DFT results

Calculations on Cd2SeI2 [P-3m1] with r²SCAN+D4 yield a volume of 30.6 Å³/atom. Calculations on Sb4As2Te3 [No. 12] with r²SCAN+rVV10 yield a volume of 29.2 Å³/atom. With r2SCAN, we obtain for MnFe5B3 [No. 140] a volume of 9.5 Å³/atom. With PBEsol, we obtain for SrLi2O2 [No. 141] a volume of 13.4 Å³/atom. With r2SCAN, we obtain for Hf6AlBi2 [No. 189] a volume of 22.2 Å³/atom. Calculations on Zr11Co4Zn9 [No. 65] with r2SCAN yield a volume of 17.4 Å³/atom. With BEEF-vdW, we obtain for ZrNb2Mn3 [I4/mmm] a volume of 15.0 Å³/atom. Calculations on Sr2SiS4 [No. 11] with r²SCAN+rVV10 yield a volume of 24.1 Å³/atom. Calculations on Sn2GePb [No. 187] (under biaxial strain of -0.8% in the (10-10) plane) with PBEsol yield a volume of 32.8 Å³/atom. Calculations on SrPd2Zn4 [No. 136] with r2SCAN yield a volume of 17.6 Å³/atom. Calculations on Al2Zr2TeSe [No. 99] (under biaxial strain of +2% in the (110) plane) with LDA yield a volume of 21.1 Å³/atom. Calculations on cubic perovskite SrFeO3 with TM yield a volume of 11.2 Å³/atom. Calculations on Ca3MgC4N8 [No. 166] with PET-MAD-S 1.6 (machine-learned potential) yield a volume of 13.6 Å³/atom. Calculations on BaNiCr2O8 [No. 148] with r²SCAN+U yield a volume of 13.2 Å³/atom. Calculations on Ti3CuN [No. 221] with r2SCAN yield a volume of 13.4 Å³/atom. With r²SCAN+rVV10, we obtain for CsLiReCl6 [No. 149] a volume of 30.1 Å³/atom. Calculations on Ca2Pd4AlGe3 [P-4m2] with r2SCAN yield a volume of 18.6 Å³/atom. With r²SCAN+rVV10, we obtain for LaSbOSe2 [P4/nmm] a volume of 23.9 Å³/atom. Calculations on SiSe2 [No. 122] (P = 3 GPa) with PBEsol yield a volume of 22.8 Å³/atom. In experiments on SiSe2 (Ibam) at ambient pressure, the volume is 28.25 Å³/atom (diffraction). Calculations on LaAu11Sn [No. 12] with r2SCAN yield a volume of 19.8 Å³/atom. With r²SCANh, we obtain for Ba4Nb2O9 [No. 176] a volume of 17.6 Å³/atom. With r²SCAN+rVV10, we obtain for Y3Sb2S [No. 164] a volume of 26.5 Å³/atom. With r2SCAN, we obtain for In12Ga3Sn [No. 47] a volume of 24.9 Å³/atom. With r2SCAN, we obtain for NbMn [No. 221] a volume of 14.2 Å³/atom.